r2SCAN+rVV10 gives NiAs-type VTe (space group P6₃/mmc) a largest atomic moment of 2.51 μB, a magnetisation of 0.00 T and a lead of parallel spins over the best other order of -164 meV per magnetic atom. a learned potential, quasi-harmonic to first order, on a structure that the potential relaxed and DFT didn't gives orthorhombic SnPdNa (space group Pnma) a mean linear thermal expansion at 300 K by a learned potential of 14.2 10⁻⁶/K, a mean Grüneisen parameter at 300 K by a learned potential of 1.29, a thermal pressure coefficient at 300 K by a learned potential of 2.43 MPa/K, a thermal expansion along a at 300 K by a learned potential of 24.0 10⁻⁶/K, a thermal expansion along b at 300 K by a learned potential of 28.5 10⁻⁶/K and a thermal expansion along c at 300 K by a learned potential of -10.1 10⁻⁶/K. r²SCAN predicts that LuZr2Si2 (space group P4/mbm) has a formation energy of -0.8 eV/atom. GGA-PBEsol predicts that CsCl-type RuZr has a density of states within about 0.2 eV of the Fermi level of 0.298 states/eV per atom, a Drude plasma energy (mean over directions) of 4.961 eV and a resistivity times mean free path, ρλ (mean over directions) of 15.72 10⁻¹⁶ Ω m². VASP (PBEsol with hybrid band edges) predicts that 4H-SiC, doped with 10^19.95 cm⁻³ Al, grown at 1900 °C with anion share 1 (remark: in holes, at the solubility limit) has a log10 of the doping limit per cm³ of 17.52. r²SCAN predicts that hexagonal Mg₂Lu₃Ge₃ (space group P6₃/mcm) has a formation energy of -0.7 eV/atom. GGA-PBEsol predicts that tetragonal NbHfC₂ (space group P4/mmm) has a resistivity at 300 K of 19 μΩ cm. PBE+D3(BJ) gives hexagonal MoTaS₄ (space group P6̄m2) (remark: without LO-TO splitting) a highest zone-center phonon of 448 cm-1. r2SCAN+rVV10 predicts that 2H-WTe₂ has a density of 9.18 g/cm³, an energy above competing phases of 45 meV/atom and a cohesive energy of 4.54 eV/atom. In the lab, WTe2 (Pmn21) shows a density of 9.43 g/cm³. GGA-PBEsol predicts that NbMo2 (space group I4/mmm) has a bulk modulus of 249 GPa. PET-MAD-S 1.6 (machine-learned potential) predicts that epsilon-In₂S₃ has a formation energy of -0.8 eV/atom. Experimentally, In2S3 (I41/amd) has a formation enthalpy of -355.8 kJ/mol, or -0.7375 eV/atom (298 K). r2SCAN+rVV10 gives rhombohedral Na₂GeTeO₆ (space group R3) a density of 4.81 g/cm³, an energy above competing phases of -45 meV/atom and a cohesive energy of 4.33 eV/atom. a calculation of effective masses (r2SCAN on HSE06's structure, without spin-orbit coupling) gives rhombohedral Sn₂ZnSrO₆ (space group R3) (remark: or more) a hole mass in the heaviest direction of 50 mₑ. r2SCAN+rVV10 predicts that InSb2S4Cl (space group C2/m) has a hole mass in the heaviest direction of 4.58 mₑ, a holes' distance to the next band at their edge of 0.28 eV, an electrons' least distance to the next band, among the states near their edge of 0.03 eV, a holes' least distance to the next band, among the states near their edge of 0.07 eV and a mean hole mass within the layers of 0.97 mₑ. G0W0 with spin-orbit coupling predicts that rhombohedral Ga₂CdGe₂Te₂Br₂ (space group R3̄m) has a calculated band gap of 1.5 eV. r²SCAN gives tetragonal Pt₂NpGeSi (space group P4/nmm) a density of 13.29 g/cm³, an energy above competing phases of 27 meV/atom, a cohesive energy of 5.77 eV/atom and a states at Fermi level of 0.50 per eV per atom. r²SCAN gives triclinic NbMgNa₃O₅ (space group P1̄) (spin-unpolarized) a formation energy of -2.5 eV/atom. r²SCAN gives double perovskite NbLuBa₂O₆ a density of 7.16 g/cm³, an energy above competing phases of -83 meV/atom and a cohesive energy of 6.57 eV/atom. r²SCAN gives orthorhombic Ga₅GeP₃S (space group C222₁) a volume of 21 Å³/atom. HSE06+D3 gives trigonal ZrPt₂S₆ (space group P3̄1m) a formation energy of -0.8 eV/atom. HSE predicts that triclinic Sn₃ZnCuP₅ (space group P1) has a calculated band gap of 1.1 eV. r2SCAN+rVV10 gives orthorhombic RbF₃ (space group Pnnm) a shear modulus of 5.1 GPa and a Young's modulus of 14 GPa. r²SCAN gives orthorhombic BeIrLu (space group Imm2) a density of 13.02 g/cm³, an energy above competing phases of 39 meV/atom, a cohesive energy of 5.81 eV/atom and a states at Fermi level of 0.49 per eV per atom. DFT-LDA gives tetragonal AlNiRuTi (space group P4mm) a density of states within about 0.2 eV of the Fermi level of 0.369 states/eV per atom and a mean Fermi velocity of 3.893 10⁵ m/s. HSE gives monoclinic ordered Cs₀.₂₅Rb₀.₅K₀.₂₅S (space group C2) a calculated band gap of 3.1 eV. r²SCAN predicts that orthorhombic NiGe (space group Pnma) has a volume of 13 Å³/atom. Experimentally, NiGe (Pnma) has a volume of 13.40 Å³/atom (diffraction). GGA-PBEsol gives GaAs (pressurized to 2 GPa) an electron effective mass of 0.04 m_e. In experiments on GaAs (F-43m) at ambient pressure, the electron mass is 0.066 m_e. r²SCAN predicts that ZrHfO4 (space group I-4m2) (remark: doubtful) has a hole mass (harmonic mean over directions) of 1.138 m_e. r²SCAN gives Li6NbPS8 (space group P-42m) a volume of 21 Å³/atom. GGA-PBEsol gives alpha-Ga2O3 (space group R-3c) a volume of 10 Å³/atom. Measurements on Ga2O3 (C2/m) find a volume of 10.44 Å³/atom (273 K, diffraction). GGA-PBEsol gives CdSi2 (space group P-3m1) a density of 4.859 g/cm³, a mean distance to the nearest neighbour of 2.533 Å, a lattice constant a of 3.704 Å, a lattice constant c of 4.849 Å and a mean distance from the Cd site to its 6 nearest neighbours of 2.877 Å. GGA-PBEsol gives rutile SnO₂ (space group P4₂/mnm) (-3% equibiaxial strain in (001)) a shear modulus (Hill average) of 88.09 GPa, a Young's modulus (Hill average) of 234.4 GPa, an elastic constant C11 of 268.3 GPa, an elastic constant C12 of 217.7 GPa and an elastic constant C13 of 178.5 GPa. Experiment gives unstrained SnO2 (P42/mnm) a Young's modulus of 263 GPa (298 K), a C11 of 262 GPa (single crystal, ultrasonic pulse superposition) and a C13 of 155.5 GPa (single crystal). Experiment gives unstrained SnO2 (cassiterite (rutile structure), P42/mnm) a C12 of 177.2 GPa (298 K). Experiment gives unstrained SnO2 (rutile, P42/mnm) a shear modulus of 101.8 GPa.